Simulation summary

Q: What does r²SCAN give for hexagonal NbZn₂ (space group No. 194)?
A: The CIE L* is 78, the CIELAB a* (+ red, − green) is 0.00, the b* coordinate in CIELAB colour space is 6 and the chroma in the CIE L*a*b* colour space is 6.

Q: What does SevenNet-0 (machine-learned potential) give for tetragonal LaCr₂Si₂C (space group No. 123) (uniaxial strain ∥ [001]: +1%, transverse dimensions constant)?
A: The lowest Γ-point phonon frequency excluding acoustic modes (imaginary reported as negative) is 100.8 cm-1.

Q: What does r2SCAN+rVV10 with HSE06 band edges give for the Hᵢ defect in monoclinic RbBSe₃ (space group No. 14) (in the growth limit that most favours this defect)?
A: The formation energy ΔE_f with the Fermi level at the center of the bandgap is 1.17 eV.

Q: What does r²SCAN give for TiRh4CdIn2 (space group I4/mmm)?
A: The mass per unit volume is 10.47 g cm⁻³, the energy relative to competing phases is 62 meV/atom, the atomization energy per atom is 4.58 eV atom⁻¹ and the N(E_F) is 0.48 per eV per atom.

Q: What does r²SCAN give for LaMgAl (space group P63/mmc)?
A: The imaginary part of the interband dielectric function at 0.5 eV is 27, the imaginary part of the interband dielectric function at 0.75 eV is 20, the imaginary part of the interband dielectric function at 1 eV is 17, the imaginary part of the interband dielectric function at 1.25 eV is 26, the imaginary part of the interband dielectric function at 1.5 eV is 41 and the imaginary part of the interband dielectric function at 2 eV is 30.

Q: What does SevenNet-l3i5 (machine-learned potential) give for trigonal ordered CuGa₀.₅In₀.₅O₂ (space group No. 164)?
A: The bulk modulus is 140 GPa.

Task: estimate the r²SCAN result for rhombohedral YbCuAl₂ (space group No. 166).
Answer: electronic density of states at the Fermi level N(E_F) 0.67 per eV per atom

Q: What does r2SCAN+rVV10 give for amorphous Ge38Sb29Se33 (remark: a learned potential made the glass; this method failed its lab check; its conductivities tend to be low)?
A: The κ_AF(600 K) is 0.182 W/(m·K).

Q: What does HSE06 give for orthorhombic RbTaWO₆ (space group No. 46)?
A: The calculated minimum vertical gap between the valence and conduction bands is 4.95 eV, the calculated E_g (with SOC) is 4.67 eV and the calculated lowest direct bandgap including spin-orbit interaction is 4.77 eV.
Experimentally, RbTaWO6 (Fd-3m) has a band gap of 3.8 eV (powder).

Task: estimate the r²SCAN result for trigonal RbLiPbF₆ (space group No. 163).
Answer: number of 4p electrons per rubidium atom in filled states 6.0, occupied Rb 4p band center relative to the valence band maximum -5.88 eV, number of 6s electrons per lead atom in filled states 0.8, occupied Pb 6s band center relative to the valence band maximum -5.31 eV, number of 6p electrons per lead atom in filled states 0.7 and occupied Pb 6p band center relative to the valence band maximum -2.22 eV

Q: What does r2SCAN+rVV10 give for (HfO₂)₀.₄₆₈(La₂O₃)₀.₂₁₃(Al₂O₃)₀.₂₀₆(SiO₂)₀.₁₁₃ glass (remark: a learned potential made the glass; this method failed its lab check; its conductivities tend to be low)?
A: The κ_AF(600 K) is 0.870 W/(m·K).

Q: What does r²SCAN give for cubic EuTiF₆ (space group No. 225)?
A: The E above hull is 6 meV/atom, the atomization energy per atom is 5.41 eV atom⁻¹ and the mass per unit volume is 3.39 g cm⁻³.

Task: estimate the r2SCAN+rVV10 with HSE06 band edges result for the Hᵢ defect in cubic ZnTe (zinc telluride) (space group No. 216) (in the growth limit that most favours this defect).
Answer: formation energy ΔE_f with the Fermi level at the center of the bandgap 2.14 eV

Task: estimate the mBEEF result for monoclinic ordered In₀.₅Al₀.₅P₀.₂₅Sb₀.₂₅As₀.₅ (space group No. 6).
Answer: average volume per atom 26.3 Å³ per atom

Task: estimate the r²SCAN result for Zr4SnSi (space group P4/mcc).
Answer: number of 3p electrons per silicon atom in filled states 3.0 and occupied Si 3p band centre relative to E_F -2.85 eV

Q: What does PET-OMAD-S (machine-learned potential) give for ScNi2 (space group Fd-3m) (+2% uniaxial strain along [001])?
A: The average volume per atom is 13.3 Å³ per atom.
Measurements on unstrained ScNi2 (Fd-3m) find a volume of 13.72 Å³/atom (diffraction).

Task: estimate the HSE06 + SOC result for holes in K2O2 (space group Cmce) (remark: The holes are so heavy that they may hop rather than move in bands, which the calculation assumes).
Answer: absolute Seebeck coefficient S(T = 600 K) at doping level N = 1e+18 cm⁻³ 849 uV/K, absolute Seebeck coefficient S(T = 600 K) at doping level N = 1e+19 cm⁻³ 651 uV/K, absolute Seebeck coefficient S(T = 600 K) at doping level N = 1e+20 cm⁻³ 453 uV/K and absolute Seebeck coefficient S(T = 600 K) at doping level N = 1e+21 cm⁻³ 262 uV/K

Task: estimate the r²SCAN result for the Cl_O defect in La₄₀O₆₀ glass (at.%) (mean across sites) (remark: the same calculation in HSE06 failed its lab check; a learned potential made the glass).
Answer: E(+/0) - E_VBM 3.33 eV and E(0/−) - E_VBM 3.60 eV

Task: estimate the HSE06 + SOC result for orthorhombic BaMgSi (space group No. 62).
Answer: S (undoped, 300 K) 202 uV/K, S (undoped, 600 K) 71 uV/K and S (undoped, 900 K) 30 uV/K

Task: estimate the HSE06 result for rhombohedral HgBe₃S₃Te (space group No. 160).
Answer: average DOS within approximately ±0.2 eV of the Fermi level 0.145 states/eV per atom

Q: What does r2SCAN+rVV10 give for VP5O15 (space group P21/m)?
A: The bulk modulus is 27 GPa.

Q: What does vdW-DF2 give for rhombohedral MgSiN₂ (magnesium silicon nitride) (space group No. 166) (in the unit cell of MgCN₂) (remark: doubtful: the gap is so narrow that the bands may be crossed or inverted)?
A: The calculated band-gap energy is 0.09 eV.
Measurements on unstrained MgSiN2 (wurtzite-type superstructure, orthorhombic, Pna21) find a band gap of 5.6 eV (powder, X-ray absorption and emission spectroscopy).

Q: What does r²SCAN give for rhombohedral ScMg₂Co₉ (space group No. 166)?
A: The average volume per atom is 13.1 Å³ per atom.

Task: estimate the r2SCAN+rVV10 result for monoclinic Lu₂BiAsO₈ (space group No. 5) (-2.4% isotropic strain within the (001) plane).
Answer: strain energy 11.88 meV/atom and mean in-plane normal stress in the tension-positive convention -6.935 GPa